First-principles data

vdW-DF-C09 predicts that tetragonal Ag2BC2 (space group I4/mmm, no. 139) (lattice parameters set to Sc2BC2 values) has a density of electronic states g(E) within roughly 0.2 eV on either side of the Fermi level of 0.593 states/eV per atom.
the RPA on formation and cohesion (on PBEsol's orbitals) gives hexagonal SnPtSc (space group P-62m, no. 189) (remark: from white Sn) a RPA-calculated E_form of -1.09 eV/atom.
DFT-PBE gives hexagonal Pt2Pd3Y (space group P6/mmm, no. 191) a ΔHf of -0.6 eV/atom.
PET-MAD-S 1.6 (machine-learned potential) gives tetragonal CuRu2Ti (space group P4/mmm, no. 123) an atomic volume of 14 Å³ per atom.
PET-OMAD-S (machine-learned potential) predicts that marcasite iron disulfide has an atomic volume of 13 Å³ per atom. Experimentally, it has a volume of 13.61 Å³/atom (diffraction).
PET-OMAD-S (machine-learned potential) predicts that trigonal zinc silicon nitride (ZnSiN2) (space group P3m1, no. 156) ((10-10) biaxial strain, ε = -1%) has an atomic volume of 10 Å³ per atom.
r2SCAN+rVV10 gives monoclinic ordered Na0.6Li1.4S (space group Cm, no. 8) a ΔHf of -1.4 eV/atom.
PET-OMAD-S (machine-learned potential) predicts that cubic nickel disilicide (NiSi2) (space group Fm-3m, no. 225) (sheared by +3% between the [001] and [110] axes) has a minimum optical phonon frequency ω_min at the Γ point (imaginary modes negative) of 300.9 cm-1.
DFT-PBE predicts that orthorhombic MnCo2S6 (space group Pnnm, no. 58) has a ΔHf of -0.4 eV/atom.
DFT (r2SCAN) predicts that tetragonal B2AsP (space group P-4m2, no. 115) has an atomic volume of 13 Å³ per atom.
PBEsol+D3(BJ)+SOC predicts that rock-salt calcium telluride (space group Fm-3m, no. 225) (under 6 GPa pressure) has an atomic volume of 27 Å³ per atom. When CaTe (Fm-3m) at ambient pressure is measured, the volume is 31.93 Å³/atom (diffraction).
DFT-PBEsol predicts that rock-salt magnesium oxide (sheared by +3% between the [001] and [110] axes) has a hole effective mass (harmonic mean over directions) of 0.866 m_e, a GH of 124.6 GPa, a Young's modulus (Voigt–Reuss–Hill average) of 295.9 GPa, a strain energy per atom of 3.789 meV atom⁻¹ and a shear component of the stress tensor of 4.326 GPa. When MgO (Fm-3m) is measured, the Young's modulus is 310 GPa (at room temperature, on a single crystal). When unstrained MgO (cubic, Fm-3m) is measured, the shear modulus is 128 GPa (polycrystal, 293 K).
vdW-DF-cx gives rhombohedral ordered Sc0.5In0.5N (space group R3m, no. 160) (under 5 GPa pressure) an effective mass of electrons of 0.21 m_e.
DFT (r2SCAN) gives rhombohedral CuNi3Li2Ge2 (space group R3m, no. 160) a mass density of 7.28 g cm⁻³, a cohesive energy per atom of 3.87 eV/atom and a D(EF) of 0.40 per eV per atom.
r2SCAN predicts that WS2 doped to 10^19.5 cm⁻³ with niobium, grown at 925 °C in 10^−3.5 bar of hydrogen with the anion chemical potential a fraction 0.7 of the way from the anion-poor to the anion-rich limit, and subsequently annealed at 425 °C (remark: hydrogen from H2 or its compound with the anion, whichever gives it the lower chemical potential) has a base-10 logarithm of the hole concentration per cm³ of 18.99, an acceptor binding energy of 0.110 eV and a supersaturation (μ − μ_sat) of -0.724 eV.
r2SCAN+rVV10 predicts that orthorhombic SnOF2 (space group Pnma, no. 62) has a ΔHf of -2.3 eV/atom.
DFT (r2SCAN) predicts that BiWAsO6 (space group Pc) has a ΔHf of -1.8 eV/atom.
DFT (r2SCAN) gives tetragonal diplatinum silicide a minimum optical phonon frequency ω_min at the Γ point (imaginary modes negative) of 136.3 cm-1, a 300 K lattice-scattering resistivity in the basal plane of 4.655 μΩ cm, a phonon-limited electrical resistivity ρc at 300 K of 3.551 μΩ cm, an electron-phonon coupling parameter of 0.266 and an electronic MFP λe (T = 300 K) of 35.81 nm. Experimentally, Pt2Si (I4/mmm) has a resistivity of 35.2 μΩ cm (film, 295 K, four-point probe).
hybrid DFT (HSE06) gives tetragonal Rb4OI2 (space group I4/mmm, no. 139) a computed Eg^dir of 2.02 eV.
r2SCAN+rVV10 predicts that tetragonal CuGdLiBr5 (space group I-4, no. 82) has a site magnetic moment (max.) of 6.97 μB, a volume magnetization μ0M of 0.00 T and a FM stabilisation energy against the most favourable competing order of -1 meV per magnetic atom.
DFT (r2SCAN) predicts that orthorhombic CdK2O2 (space group Pbcn, no. 60) has an atomic volume of 19 Å³ per atom. In experiments on CdK2O2 (Pbcn), the volume is 19.20 Å³/atom (diffraction).
DFT (r2SCAN) predicts that IrCu (space group P4/mmm) has a minimum optical phonon frequency ω_min at the Γ point (imaginary modes negative) of 169.9 cm-1, a 300 K lattice-scattering resistivity in the basal plane of 14.88 μΩ cm, a phonon-limited electrical resistivity ρc at 300 K of 19.84 μΩ cm, an electron-phonon coupling parameter of 0.694 and an electronic MFP λe (T = 300 K) of 3.318 nm.
HSE06@PBE gives tetragonal Ag2NaPS4 (space group I-42m, no. 121) a computed smallest direct gap of 3.248 eV.
DFT-PBE predicts that La3Mg (space group Pm-3m) has a magnetic moment per atom of 0.0 μB/atom.